Calculated properties

crystal, space group, case, theory, result, experimental value
layered perovskite Sr2MoO4, I4/mmm, -, PBEsol+DMFT, γ_el 12.467 mJ/(mol K²), "Sommerfeld coefficient = 11.97 mJ/(mol K²) (below 10 K, by heat-pulse calorimetry, on a polycrystal)"
BaZn6Si2, P4/mmm, -, r2SCAN, energy above hull (E_hull) 122 meV/atom; energy of cohesion 2.37 eV per atom; Fermi-level density of states 0.18 per eV per atom; Sommerfeld parameter γ from the bare DOS at E_F 3.87 mJ/(mol K²); density ρ 6.01 g/cc, -
VCo2Ga, Fm-3m, -, PBEsol+DMFT, γ_el 39.148 mJ/(mol K²), -
Ca4InO5, I4/m, -, r2SCAN, energy above hull (E_hull) 124 meV/atom; energy of cohesion 5.26 eV per atom; Fermi-level density of states 0.09 per eV per atom; Sommerfeld parameter γ from the bare DOS at E_F 2.1 mJ/(mol K²); density ρ 4.20 g/cc, -
tetragonal Pd12Ag3Au, No. 123, -, r2SCAN, energy above hull (E_hull) 10 meV/atom; energy of cohesion 3.86 eV per atom; Fermi-level density of states 1.00 per eV per atom; Sommerfeld parameter γ from the bare DOS at E_F 37.6 mJ/(mol K²); density ρ 12.05 g/cc; formation enthalpy with spin-orbit coupling -0.037 eV per atom, -
ferroselite (FeSe2), -, at 8 GPa, PBEsol, softest optical mode frequency at q = 0 (negative if unstable) 153.5 cm-1; α_V/3 (300 K) 6.469 10⁻⁶/K; heat-capacity-weighted average of the mode Grüneisen parameters at 300 K 1.412; constant-pressure heat capacity (Cp) at 300 K 66.81 J/(mol K); entropy (298.15 K) 71.55 J/(mol K), "FeSe2 (Pnnm) at ambient pressure: heat capacity = 72.9 J/(mol K) (298.15 K, quoted from a thermodynamic data assessment), standard entropy = 86.91 J/(mol K) (298.15 K, evaluated compilation)"
trigonal In2VTe4, No. 164, -, "r2SCAN+rVV10, harmonic, at constant volume", harmonic heat capacity C_V at 298 K (r2SCAN) 168.7 J/(mol K), -
trigonal VTe2, No. 164, -, PBEsol+DMFT, γ_el 18.774 mJ/(mol K²), -
GeSiO4, Cmmm, -, PET-OMAD-S (machine-learned potential), softest optical mode frequency at q = 0 (negative if unstable) 159.7 cm-1; α_V/3 (300 K) 5.203 10⁻⁶/K; heat-capacity-weighted average of the mode Grüneisen parameters at 300 K 1.284; constant-pressure heat capacity (Cp) at 300 K 95.76 J/(mol K); entropy (298.15 K) 68.82 J/(mol K), -
tetragonal La2Ni3RuSb4, No. 115, -, r2SCAN, energy above hull (E_hull) 46 meV/atom; energy of cohesion 4.51 eV per atom; Fermi-level density of states 0.46 per eV per atom; Sommerfeld parameter γ from the bare DOS at E_F 10.8 mJ/(mol K²); density ρ 8.38 g/cc; formation enthalpy with spin-orbit coupling -0.682 eV per atom, -
tetragonal Pt4Pd4Zn, No. 139, -, PBEsol+DMFT, γ_el 27.288 mJ/(mol K²), -
tetragonal MnAu4In, No. 123, -, r2SCAN, energy above hull (E_hull) 38 meV/atom; energy of cohesion 3.43 eV per atom; Fermi-level density of states 0.29 per eV per atom; Sommerfeld parameter γ from the bare DOS at E_F 4.14 mJ/(mol K²); density ρ 14.7 g/cc; formation enthalpy with spin-orbit coupling -0.217 eV per atom, -
trigonal Zr2NH2, No. 164, -, r2SCAN, energy above hull (E_hull) 0.0 meV/atom; energy of cohesion 5.33 eV per atom; Fermi-level density of states 0.33 per eV per atom; Sommerfeld parameter γ from the bare DOS at E_F 3.90 mJ/(mol K²); density ρ 6.43 g/cc, -
RaMgAs2, Fmm2, -, r2SCAN+rVV10, energy above hull (E_hull) 40 meV/atom; energy of cohesion 3.38 eV per atom; Fermi-level density of states 0.06 per eV per atom; Sommerfeld parameter γ from the bare DOS at E_F 0.60 mJ/(mol K²); density ρ 5.84 g/cc; formation enthalpy with spin-orbit coupling -0.978 eV per atom, -
MgInAlTe4, I-4, -, r2SCAN+rVV10, S_vib(50 K) 53.9 J/(mol K); S_vib(100 K) 121.8 J/(mol K); S_vib(200 K) 219.1 J/(mol K); S_vib(298 K) 282.8 J/(mol K); S_vib(600 K) 401.8 J/(mol K); S_vib(1000 K) 490.0 J/(mol K), -
Eu2TcH6, Fm-3m, -, r2SCAN, energy above hull (E_hull) 0.0 meV/atom; energy of cohesion 3.32 eV per atom; Fermi-level density of states 1.00 per eV per atom; Sommerfeld parameter γ from the bare DOS at E_F 21.24 mJ/(mol K²); density ρ 6.68 g/cc, -
hexagonal ZrVP, No. 189, -, PBEsol+DMFT, γ_el 15.438 mJ/(mol K²), -
orthorhombic Pt2Cu5B, No. 55, -, r2SCAN, energy above hull (E_hull) 79 meV/atom; energy of cohesion 4.70 eV per atom; Fermi-level density of states 0.31 per eV per atom; Sommerfeld parameter γ from the bare DOS at E_F 5.84 mJ/(mol K²); density ρ 12.49 g/cc; formation enthalpy with spin-orbit coupling -0.066 eV per atom, -
orthorhombic ordered LaMg0.5Zn2.5, No. 63, -, r2SCAN, energy above hull (E_hull) 82 meV/atom; energy of cohesion 2.40 eV per atom; Fermi-level density of states 0.65 per eV per atom; Sommerfeld parameter γ from the bare DOS at E_F 6.12 mJ/(mol K²); density ρ 6.00 g/cc, -
rhombohedral ordered LaSb0.5As0.5, No. 166, -, PBEsol, softest optical mode frequency at q = 0 (negative if unstable) 97.68 cm-1; α_V/3 (300 K) 9.806 10⁻⁶/K; heat-capacity-weighted average of the mode Grüneisen parameters at 300 K 1.431; constant-pressure heat capacity (Cp) at 300 K 49.44 J/(mol K); entropy (298.15 K) 82.98 J/(mol K), -
fcc Au, -, -, r2SCAN, α_V/3 (300 K) 17.97 10⁻⁶/K; heat-capacity-weighted average of the mode Grüneisen parameters at 300 K 3.542; constant-pressure heat capacity (Cp) at 300 K 26.18 J/(mol K); entropy (298.15 K) 50.38 J/(mol K), "linear thermal expansion coefficient = 14.2 10⁻⁶/K (annealed), Grüneisen parameter = 3.17 (fcc), heat capacity = 25.2 J/(mol K) (fcc, 293 K), standard entropy = 11.35 cal/(mol K) (298 K)"
orthorhombic Y2Co3Al9, No. 63, -, r2SCAN, heat capacity at constant volume (50 K) 38 J/(mol K); heat capacity at constant volume (100 K) 144 J/(mol K); heat capacity at constant volume (200 K) 266 J/(mol K); heat capacity at constant volume (298 K) 307 J/(mol K); heat capacity at constant volume (600 K) 337 J/(mol K); heat capacity at constant volume (1000 K) 344 J/(mol K), -
tetragonal NiPdPtCu, No. 99, -, r2SCAN, energy above hull (E_hull) 30 meV/atom; energy of cohesion 4.68 eV per atom; Fermi-level density of states 0.76 per eV per atom; Sommerfeld parameter γ from the bare DOS at E_F 7.12 mJ/(mol K²); density ρ 13.32 g/cc; formation enthalpy with spin-orbit coupling -0.092 eV per atom, -
Heusler CrFe2Ga, No. 225, -, PBEsol+DMFT, γ_el 39.532 mJ/(mol K²), -